First-principles data

Rb2CoS2 in Ibam
functional: r²SCAN+rVV10
highest phonon frequency: 319 cm-1
highest longitudinal phonon frequency at gamma: 319 cm-1
mean phonon frequency: 146 cm-1
Debye temperature of the mean phonon frequency: 280 K
widest phonon gap: 77 cm-1
zero point energy: 27.2 meV/atom

orthorhombic Sr2VN3 in Cmce, No. 64
functional: r2SCAN meta-GGA
highest phonon frequency: 972 cm-1

trigonal MnS2O6F2 in P-3, No. 147
functional: r²SCAN+U+rVV10
highest phonon frequency: 1347 cm-1
highest longitudinal phonon frequency at gamma: 1347 cm-1
mean phonon frequency: 489 cm-1
Debye temperature of the mean phonon frequency: 938 K
widest phonon gap: 229 cm-1
zero point energy: 90.9 meV/atom

monoclinic Cu2MgSiTeSe3 in Cm, No. 8
functional: r2SCAN meta-GGA
highest phonon frequency: 415 cm-1
highest longitudinal phonon frequency at gamma: 414 cm-1
mean phonon frequency: 172 cm-1
Debye temperature of the mean phonon frequency: 331 K
widest phonon gap: 83 cm-1
zero point energy: 32.0 meV/atom

orthorhombic Ba3As2O in Pbam, No. 55
functional: r²SCAN+rVV10
highest phonon frequency: 419 cm-1
highest longitudinal phonon frequency at gamma: 346 cm-1
mean phonon frequency: 128 cm-1
Debye temperature of the mean phonon frequency: 246 K
widest phonon gap: 40 cm-1
zero point energy: 23.9 meV/atom

Ba2MgGa2As4 in C2/m
functional: r²SCAN+rVV10
remark: may be too low, without LO-TO splitting
highest phonon frequency: 290 cm-1

tetragonal Na2Ti2As2O in I4/mmm, No. 139
functional: r2SCAN meta-GGA
remark: may be too low, without LO-TO splitting
highest phonon frequency: 574 cm-1

orthorhombic Sr2Ge
functional: r2SCAN meta-GGA
highest phonon frequency: 170 cm-1
highest longitudinal phonon frequency at gamma: 170 cm-1
mean phonon frequency: 103 cm-1
Debye temperature of the mean phonon frequency: 197 K
widest phonon gap: 0 cm-1
zero point energy: 19.1 meV/atom

tetragonal BaMn2P2 in I4/mmm, No. 139
functional: r2SCAN meta-GGA
highest phonon frequency: 335 cm-1
highest longitudinal phonon frequency at gamma: 335 cm-1
mean phonon frequency: 188 cm-1
Debye temperature of the mean phonon frequency: 360 K
widest phonon gap: 54 cm-1
zero point energy: 34.9 meV/atom
observed: Debye temperature = 348 K (ThCr2Si2-type tetragonal, single crystal, calorimetric, low-temperature heat capacity)

TbInO3 in P63cm
functional: r2SCAN meta-GGA
highest phonon frequency: 645 cm-1
highest longitudinal phonon frequency at gamma: 645 cm-1
mean phonon frequency: 314 cm-1
Debye temperature of the mean phonon frequency: 601 K
widest phonon gap: 22 cm-1
zero point energy: 58.3 meV/atom

monoclinic C4H6NiO6 in P2_1/c, No. 14
functional: r²SCAN+U+rVV10
highest phonon frequency: 3264 cm-1
highest longitudinal phonon frequency at gamma: 3264 cm-1
mean phonon frequency: 1008 cm-1
Debye temperature of the mean phonon frequency: 1935 K
widest phonon gap: 1360 cm-1
zero point energy: 187.5 meV/atom

Mg3Ta2O8 in Cmce
functional: r2SCAN meta-GGA
highest phonon frequency: 892 cm-1
highest longitudinal phonon frequency at gamma: 892 cm-1
mean phonon frequency: 390 cm-1
Debye temperature of the mean phonon frequency: 748 K
widest phonon gap: 135 cm-1
zero point energy: 72.5 meV/atom

tetragonal AgIn3Sb2Te2 in P-4m2, No. 115
functional: r²SCAN+rVV10
remark: may be too low, without LO-TO splitting
highest phonon frequency: 190 cm-1

monoclinic RbVF4·2H2O in C2/c, No. 15
functional: r²SCAN+U
highest phonon frequency: 3359 cm-1
highest longitudinal phonon frequency at gamma: 3359 cm-1
mean phonon frequency: 763 cm-1
Debye temperature of the mean phonon frequency: 1463 K
widest phonon gap: 1539 cm-1
zero point energy: 141.9 meV/atom

monoclinic CaMg(TeO3)2 in C2/c, No. 15
functional: r2SCAN meta-GGA
highest phonon frequency: 863 cm-1
highest longitudinal phonon frequency at gamma: 863 cm-1
mean phonon frequency: 335 cm-1
Debye temperature of the mean phonon frequency: 643 K
widest phonon gap: 109 cm-1
zero point energy: 62.4 meV/atom

tetragonal Zr2Ag in I4/mmm, No. 139
functional: r2SCAN meta-GGA
highest phonon frequency: 210 cm-1
mean phonon frequency: 130 cm-1
Debye temperature of the mean phonon frequency: 249 K
widest phonon gap: 0 cm-1
zero point energy: 24.2 meV/atom
isochoric specific heat at 298 K: 0.248 J/(g K)

Ag3Sn2Ge3P6 in I-43m
functional: r2SCAN meta-GGA
highest phonon frequency: 375 cm-1
highest longitudinal phonon frequency at gamma: 375 cm-1
mean phonon frequency: 200 cm-1
Debye temperature of the mean phonon frequency: 384 K
widest phonon gap: 86 cm-1
zero point energy: 37.2 meV/atom

monoclinic Bi5CuS8 in C2, No. 5
functional: r2SCAN meta-GGA
highest phonon frequency: 316 cm-1
highest longitudinal phonon frequency at gamma: 316 cm-1
mean phonon frequency: 149 cm-1
Debye temperature of the mean phonon frequency: 286 K
widest phonon gap: 7 cm-1
zero point energy: 27.7 meV/atom

pyrochlore Cd2Os2O7
functional: r2SCAN meta-GGA
highest phonon frequency: 816 cm-1
mean phonon frequency: 331 cm-1
Debye temperature of the mean phonon frequency: 635 K
widest phonon gap: 55 cm-1
zero point energy: 61.5 meV/atom
isochoric specific heat at 298 K: 0.301 J/(g K)
observed: Debye temperature = 463 K (pyrochlore, single crystal, calorimetric, heat-pulse calorimetry)

beta-NiB4O7
functional: r²SCAN+U
highest phonon frequency: 1320 cm-1
highest longitudinal phonon frequency at gamma: 1320 cm-1
mean phonon frequency: 663 cm-1
Debye temperature of the mean phonon frequency: 1271 K
widest phonon gap: 0 cm-1
zero point energy: 123.2 meV/atom

hexagonal Ba2(NO3)(OH)3 in P-62m, No. 189
functional: r2SCAN meta-GGA
highest phonon frequency: 3776 cm-1
mean phonon frequency: 672 cm-1
Debye temperature of the mean phonon frequency: 1288 K
widest phonon gap: 2329 cm-1
zero point energy: 124.9 meV/atom
isochoric specific heat at 298 K: 0.524 J/(g K)

NbVO4 in P21/c
functional: r²SCAN+U
highest phonon frequency: 811 cm-1
mean phonon frequency: 375 cm-1
Debye temperature of the mean phonon frequency: 719 K
zero point energy: 69.8 meV/atom
isochoric specific heat at 298 K: 0.543 J/(g K)

rhombohedral Ba2AgP in R-3m, No. 166
functional: r²SCAN+rVV10
highest phonon frequency: 239 cm-1
highest longitudinal phonon frequency at gamma: 239 cm-1
mean phonon frequency: 98 cm-1
Debye temperature of the mean phonon frequency: 188 K
widest phonon gap: 44 cm-1
zero point energy: 18.2 meV/atom

rhombohedral SrAl2Sb2O7 in R32, No. 155
functional: r2SCAN meta-GGA
highest phonon frequency: 1006 cm-1
highest longitudinal phonon frequency at gamma: 1006 cm-1
mean phonon frequency: 380 cm-1
Debye temperature of the mean phonon frequency: 729 K
widest phonon gap: 160 cm-1
zero point energy: 70.6 meV/atom